DFT results

formula & symmetry & measured & functional & remark & heat of formation [eV per atom] \\
\hline
BaCu$_{13}$ & Fm$\bar{3}$c & - & r²SCAN & - & 0.0 \\
Bi$_{3}$S$_{3}$O$_{2}$ & I4/mmm & - & LDA & - & -1.0 \\
KLiZn$_{2}$As$_{2}$ & P$\bar{3}$m1 & - & r2SCAN+rVV10 & - & -0.6 \\
As$_{2}$OS$_{2}$ & Cmc2$_{1}$ & - & r²SCAN & doubtful: it includes the strain energy of another functional's geometry & -0.4 \\
Heusler Fe$_{2}$MnSi & - & - & BEEF-vdW & - & -0.3 \\
Fe$_{2}$In$_{3}$ & P$\bar{3}$m1 & - & GGA-PBEsol & - & 0.1 \\
MnPdCl$_{6}$ & P$\bar{3}$1m & - & r2SCAN+U+rVV10 & - & -0.9 \\
Ni$_{2}$GeSi & Pmn2$_{1}$ & - & GGA-PBEsol & - & -0.5 \\
Ag$_{2}$MnCl$_{6}$ & P2$_{1}$/c & - & r2SCAN+U & - & -0.9 \\
CuAs2O6 & C2/m & - & r2SCAN+U & - & -1.3 \\
FeGa$_{3}$ & P4$_{2}$/mnm & formation enthalpy = -99.2 kJ/mol (powder, 298 K, direct synthesis calorimetry) & SCAN+rVV10 & doubtful: it includes the strain energy of another functional's geometry & -0.2 \\
Hf$_{2}$ZrTiS$_{4}$Se$_{4}$ & P1 & - & PET-OMAD-S+D3(BJ) (machine-learned potential) & - & -1.4 \\
Tl$_{2}$ReBr$_{4}$Cl$_{2}$ & C2/m & - & r2SCAN+rVV10 & - & -0.9 \\
ZrSnTe$_{4}$ & Imm2 & - & r²SCAN & doubtful: it includes the strain energy of another functional's geometry & -0.6 \\
Cu2AgGa8 & C2/m & - & r²SCAN & - & 0.1 \\
Nb4Ge2C & Pbam & - & r²SCAN & - & -0.5 \\
BaBiSnF$_{7}$ & P2$_{1}$/c & - & r²SCAN & - & -3.0 \\
La$_{5}$C$_{2}$Cl$_{9}$ & P$\bar{1}$ & - & r²SCAN & - & -2.3 \\
Li$_{3}$Tb$_{3}$ZrS$_{8}$ & R$\bar{3}$m & - & r²SCAN & - & -2.1 \\
RuAl$_{6}$ & Cmcm & - & r²SCAN & - & -0.3 \\
ZrPdPtZn & I$\bar{4}$m2 & - & r²SCAN & - & -0.8 \\
Mn$_{2}$InW$_{3}$Se$_{8}$ & Cm & - & r²SCAN & - & -0.5 \\
TaNbSi$_{3}$C$_{5}$ & P3m1 & - & mBEEF & - & 0.0 \\
Sr$_{2}$EuPaO$_{6}$ & C2/m & - & r²SCAN & - & -3.4 \\